First-principles data

DFT (r2SCAN) predicts that KTcCl6 [R-3m] (+3.38% shear strain between [1-100] and [11-20]) has a mean distance to the closest neighbouring atom of 2.437 Å, a distance from chlorine to the closest atom in its first coordination shell of 2.304 Å and a longest Cl bond length in the first coordination shell of 2.305 Å.
DFT-PBEsol gives Nb₃InN (niobium indium nitride) [Cmcm, #63] (remark: without LO-TO splitting) a highest optical phonon frequency at Γ of 591 cm-1.
HSE06+D3 gives Cs₂Te (cesium telluride) [Pnma, #62] a heat of formation of -1.21 eV per atom. When it is measured, the formation enthalpy is -363 kJ/mol (at 298.15 K, by solution calorimetry).
DFT (r2SCAN) gives Pd₈PtGe₂ (palladium platinum germanide) [C2/m, #12] a total DOS at the Fermi energy calculated with SOC of 0.52 per eV per atom.
DFT (r2SCAN) predicts that V₂O₅ (vanadium oxide) [C2/m, #12] (remark: without LO-TO splitting) has a highest optical phonon frequency at Γ of 1053 cm-1. In the lab, V2O5 (Pmmn) shows a highest zone-centre phonon of 992 cm⁻¹ (Raman spectroscopy).
r2SCAN+rVV10 gives S₆SnTe₂ [C2/m, #12] (remark: has imaginary modes) a wavenumber of the most imaginary phonon mode of -82 cm-1, a highest phonon frequency ω_max of 334 cm-1 and a highest zone-centre LO frequency of 332 cm-1.
r2SCAN+rVV10 predicts that Pnma NiGe(001) on R-3c Al2O3(01-12) (remark: this method failed a lab check: work of separation) has a work of separation per unit area of 0.898 J/m².
DFT (r2SCAN) predicts that intermetallic TiCoPtCu [Pmmm, #47] has an Im ε_inter at ħω = 0.5 eV of 25, an Im ε_inter at ħω = 0.75 eV of 28, an Im ε_inter at ħω = 1 eV of 36, an Im ε_inter at ħω = 1.25 eV of 45, an Im ε_inter at ħω = 1.5 eV of 46 and an Im ε_inter at ħω = 2 eV of 47.
DFT (r2SCAN) predicts that Al₈BC₅ [R-3m, #166] has a spectral position of the reflectivity minimum of 670 nm and a minimum reflectance of the dip of 11 %.
hybrid DFT (HSE06) gives Sr4TeSI2 [P2/m] a DOS near E_F (about ±0.2 eV) of 0.434 states/eV per atom.
CAM-B3LYP gives Al₄As₂InSb₃ [Cm, #8] (+1% uniaxial strain along [010]) a computed band gap of 4.35 eV.
DFT (r2SCAN) gives Mg2ZnRuO6 [R3] an EFG tensor eigenvalue V_zz for Zn of 4.42 ×10²¹ V/m², a η of the EFG at Zn of 0.00, a magnitude of the Zn quadrupole coupling constant of 13.0 MHz, a highest NQR transition frequency for Zn of 3.91 MHz, an EFG tensor eigenvalue V_zz for Ru of 6.71 ×10²¹ V/m² and a η of the EFG at Ru of 0.00.